DFT results

crystal; symmetry; system; lab value; method; remark; calculated band gap [eV]
As2 Ba1 Cu2 Sr1; P-3m1, no. 164; -; -; DFT-HSE06; -; 0.2
Ge1 Mn1 O3; Pmma, no. 51; -; -; rVV10; not the ground state; 0.0
Ir1 Ni1 Rh3; P-1, no. 2; -; -; DFT-HSE06; -; 0.0
Cs1 K2 O8 P2 Sc1; P-3m1, no. 164; -; -; DFT-HSE06; -; 6.2
rock-salt AgF; -; -; band gap = 2.8 eV (4.8 K); DFT-HSE06; -; 1.4
ordered Cd0.75Hg0.25Te; R3m, no. 160; uniaxial ε_[1-100] = +2.25%, ε⊥ = 0; Cd0.75Hg0.25Te (alloy, F-43m): optical gap = 1.15 eV (film, electrodeposited as x = 0.72, annealed at 300 C with Hg loss, optical absorption); DFT-r2SCAN; -; 0.4
Al1 Zn6; P4/nbm, no. 125; -; -; DFT-r2SCAN; -; 0.0
F6 Mo1 Na2; P-31m, no. 162; biaxial ε∥ = -0.75%, (10-10) plane; -; DFT-r2SCAN; -; 0.0
In2P2S2TeSe5; P1; -; -; SCAN+rVV10; -; 1.7
Ga2 O9 Se3; P6_3/m, no. 176; -; -; DFT-HSE06; -; 5.7
Br8 Mn3 Pb1; R-3m, no. 166; -; -; DFT-HSE06; -; 4.0
Al7 Au4 Sc3; C2/m, no. 12; -; -; DFT-r2SCAN; -; 0.0
ordered Cd0.125Zn0.875O; P3m1, no. 156; -; -; DFT-PBEsol; -; 0.2
CaSnF6; R-3; -; -; DFT-HSE06; -; 8.2
C12H14CaN2O8; C2/m, no. 12; -; -; DFT-HSE06; -; 4.0
Ti2RuAl3; P63/mmc; -; -; DFT-PBEsol; -; 0.0